Experimental results

- Na5DyW4O16 (I41/a, Z = 4, 300 K, diffraction): conventional cell volume (measured) 1491 Å³